Q: What does DFT (r2SCAN) give for Li$_2$NiGa in No. 216?
A: The bulk modulus K is 73 GPa.

Task: estimate the DFT (r2SCAN) result for Si$_2$ON$_2$ in No. 36.
Answer: bulk modulus K 136 GPa

Task: estimate the DFT (r2SCAN) result for TaS$_2$Cl$_2$ in No. 12.
Answer: bulk modulus K 21 GPa

Q: What does DFT (PBEsol) give for zinc-blende CuBr?
A: The bulk modulus K is 54 GPa.
As measured, it has a bulk modulus of 36.6 GPa (powder, high-pressure neutron diffraction).

Task: estimate the r²SCAN+rVV10 result for NO$_3$Br in No. 19.
Answer: bulk modulus K 15 GPa

Q: What does r²SCAN+rVV10 give for PrAg3Se3 in P-31m?
A: The bulk modulus K is 55 GPa.

Task: estimate the DFT (r2SCAN) result for MgZr$_5$Ru$_4$ in No. 123.
Answer: bulk modulus K 136 GPa

Q: What does DFT (r2SCAN) give for Zr$_6$CrTe$_2$ in No. 189?
A: The bulk modulus K is 107 GPa.

Q: What does PET-OMAD-S (machine-learned potential) give for ordered Sn$_{0.5}$Si$_{0.5}$HfO$_4$ in No. 65?
A: The bulk modulus K is 223 GPa.

Task: estimate the r²SCAN+U result for Ag$_4$FeF$_8$ in No. 12.
Answer: bulk modulus K 35 GPa

Q: What does DFT (r2SCAN) give for Sc$_3$HfO$_6$ in No. 11?
A: The bulk modulus K is 203 GPa.

Task: estimate the DFT (r2SCAN) result for RhPd$_2$As$_6$ in No. 14.
Answer: bulk modulus K 127 GPa

Q: What does DFT (r2SCAN) give for alpha-CaAlF$_5$ in No. 15?
A: The bulk modulus K is 86 GPa.

Q: What does r²SCAN+rVV10 give for Ag$_2$AsTeS$_4$ in No. 1?
A: The bulk modulus K is 29 GPa.

Task: estimate the DFT (r2SCAN) result for BaAuGe$_2$ in No. 63.
Answer: bulk modulus K 52 GPa

Task: estimate the DFT (r2SCAN) result for TaV$_2$Al$_4$ in No. 139.
Answer: bulk modulus K 138 GPa

Q: What does DFT (r2SCAN) give for SrPdGa3 in Cmcm?
A: The bulk modulus K is 75 GPa.

Task: estimate the DFT (r2SCAN) result for Ba$_2$AgAu in No. 11.
Answer: bulk modulus K 28 GPa

Q: What does r²SCAN+rVV10 give for Rb$_4$Th$_2$(P$_2$Se$_6$)$_3$ in No. 2?
A: The bulk modulus K is 23 GPa.

Task: estimate the DFT (r2SCAN) result for Ca3ScZn4 in P4/mmm.
Answer: bulk modulus K 45 GPa

Task: estimate the r²SCAN+rVV10 result for Pd4SnSi in Pnma.
Answer: bulk modulus K 167 GPa

Task: estimate the hybrid DFT (HSE06) result for ordered ZrTe$_{0.5}$Se$_{0.5}$ in No. 26.
Answer: bulk modulus K 98 GPa

Task: estimate the DFT (r2SCAN) result for Sc3ZnAl7Ge in Pmmm.
Answer: bulk modulus K 92 GPa

Task: estimate the DFT (r2SCAN) result for La$_6$FeSn$_2$ in No. 225.
Answer: bulk modulus K 40 GPa

Task: estimate the DFT (PBEsol) result for Sc3AlO6 in P-3m1.
Answer: bulk modulus K 176 GPa

Q: What does DFT (r2SCAN) give for TiNb2B2 in P4/mbm?
A: The bulk modulus K is 228 GPa.

Task: estimate the vdW-DF-cx result for AlB2-type VB2 in P6/mmm.
Answer: bulk modulus K 291 GPa
Experiment gives it a bulk modulus of 286 GPa.

Task: estimate the rigid-ion Morse (force field) result for Ba$_2$TiSnO$_6$ in No. 225.
Answer: bulk modulus K 159 GPa

Task: estimate the DFT (r2SCAN) result for ordered Hf$_{0.5}$Zr$_{0.5}$Sb$_{0.5}$P$_{0.5}$ in No. 164.
Answer: bulk modulus K 124 GPa

Task: estimate the DFT (r2SCAN) result for Ag$_7$Zr$_6$F$_{31}$ in No. 148.
Answer: bulk modulus K 89 GPa

Task: estimate the DFT (r2SCAN) result for NbMo$_6$Cr in No. 38.
Answer: bulk modulus K 243 GPa

Task: estimate the DFT (PBEsol) result for MgHfTe2 in P63/mmc.
Answer: bulk modulus K 70 GPa